Calculated properties

## MgAgBi (R3m)
HSE06 results
calculated VBM–CBM gap: 0.00 eV

## lithium thulium oxide (#141)
r²SCAN results
V/N: 12.0 Å3/atom

## chromium thiophosphate (#2), temperature: 600 K
r²SCAN+rVV10 results
size of cubic forces relative to harmonic forces in per cent for classical thermal motion: 22
percentage of the inverse lifetime of heat-carrying phonons due to four-phonon collisions: 17
percentage contribution of tunneling to thermal conductivity: 5

## Sc7Sb (#225)
r²SCAN results
real part of the relative permittivity at 633 nm: -3.5
ε_2 at 633 nm: 17

## BaH2I (#69)
r²SCAN+rVV10 results
Ba 5p electron count per atom (filled states): 6.0
occupied Ba 5p band center relative to the valence band maximum: -11.98 eV
H 1s electron count per atom (filled states): 1.3
occupied H 1s band center relative to the valence band maximum: -2.81 eV
I 5p electron count per atom (filled states): 5.7
occupied I 5p band center relative to the valence band maximum: -1.66 eV

## TaAlGe (C2/c)
r²SCAN results
interband part of Im ε(ω) at a photon energy of 3 eV: 14
interband part of Im ε(ω) at a photon energy of 5 eV: 18

## Ba3Ga3N5 (#2)
r²SCAN results
V/N: 17.0 Å3/atom
measured: Ba3Ga3N5 (C2/c): volume 17.38 Å³/atom (293 K, diffraction)

## CuAg6 (#12)
r²SCAN results
real part of the relative permittivity at 633 nm: -16
ε_2 at 633 nm: 1.4

## Zr3Ag (#223)
r²SCAN results
reflection dip wavelength λ_dip: 460 nm
reflectance at the local minimum of the reflection spectrum: 60 %

## thortveitite-type Mn2P2O7 (C2/m)
r²SCAN+U results
conduction-band density-of-states effective mass: 0.50 m0
N_c at 300 K: 8.9e+18 per cm³
splitting between the lowest CB and the next like-spin CB: 0.68 eV
valence-band hole effective mass: 15 m0
valence band DOS mass: 17 m0
valence-band effective DOS at 300 K: 1.8e+21 per cm³

## Hf2Zr3Co2 (#12)
r²SCAN results
nearest-neighbour bond length d(Zr–Co): 2.61 Å
nearest-neighbour bond length d(Hf–Co): 2.62 Å

## MnF2 (Pbcn), at 300 K
r²SCAN+U results
κ_L along a: 4.0 W/mK
lattice contribution to the b-axis thermal conductivity: 3.9 W/mK
lattice thermal conductivity along [001]: 4.7 W/mK
measured: MnF2 (P42/mnm): thermal conductivity 7.7 W/(m K) (single crystal, along a, 300 K)

## BiIn2S4 (#74)
r²SCAN + spin-orbit coupling results
remark: The undoped crystal's own electrons and holes change the coefficient by 10 μV/K or more up to 10²¹ per cm³ at 300 K, up to 10²¹ at 600 K and up to 10²¹ at 900 K, and the second set's often at heavier doping and lower temperature too. Those values, of which some even have their sign reversed, hang on the overlap, and on giving electrons and holes the same relaxation time. r2SCAN can close a real gap. HSE06 gives these bands no gap
n_i(300 K): 2.4e+21 per cm³
n_i(600 K): 2.4e+21 per cm³
n_i(900 K): 2.4e+21 per cm³

## film of Rb2O(111) on SiC2N4(111)
r²SCAN+rVV10 results
d_min (film–substrate): 1.58 Å

## GaP/AlP heterostructure, (001) orientation, at the in-plane lattice constant of Al0.1875Ga0.8125P
HSE06 + spin-orbit coupling results
conduction band offset of AlP with respect to GaP: -0.597 eV
valence band offset of GaP with respect to AlP: 0.604 eV
calculated energy gap of GaP: 2.206 eV
calculated energy gap of AlP: 2.213 eV
measured: the interface of AlP with GaP (zincblende): valence band offset 0.55 eV (GaP's edge is the higher)

## GaAlNP (P3m1), at 3 GPa
r²SCAN results
lowest ω_opt(Γ) (< 0 if imaginary): 121.2 cm^-1

## delafossite silver indium oxide
HSE06 + spin-orbit coupling results
n_i(900 K): 7.3e+15 per cm³

## K4MgPu3O12 (#229)
r²SCAN results
valence-band effective DOS at 300 K: 3.1e+19 per cm³
VB1–VB2 splitting in the spin channel of the VBM: 0.28 eV
separation of the valence-band edges of the two spin channels: 1.46 eV

## Ir2MnGa (P4/mmm)
r²SCAN+SOC results
net magnetization: 1.08 Bohr magnetons per atom

## Ca2Al2O5 (Fmmm), Ca on Al's site, site 8g at 0.32 0 0
r²SCAN with HSE06 band edges results
remark: further charges may be stable
emission bandwidth at 300 K for electron capture by a center of charge 0: 0.80 eV

## cesium magnesium iodide (#194)
an optimally tuned hybrid (PBE-based) results
tuned short-range Fock exchange fraction α: 46.8 %
⟨r²⟩ − ⟨r⟩² of the Wannier function used for tuning: 2.50 Å²

## RbTlSiSeS2 (#12)
r²SCAN+rVV10 results
CBM effective mass: 1.10 m0

## Mg7Si4O14(OH)2 (#5)
SCAN results
formation energy: -2.88 eV/atom

## NaI·2H2O (#2)
r²SCAN+rVV10 results
valence band DOS mass: 14 m0
valence-band effective DOS at 300 K: 1.3e+21 per cm³
energy separation between the two highest valence bands: 0.08 eV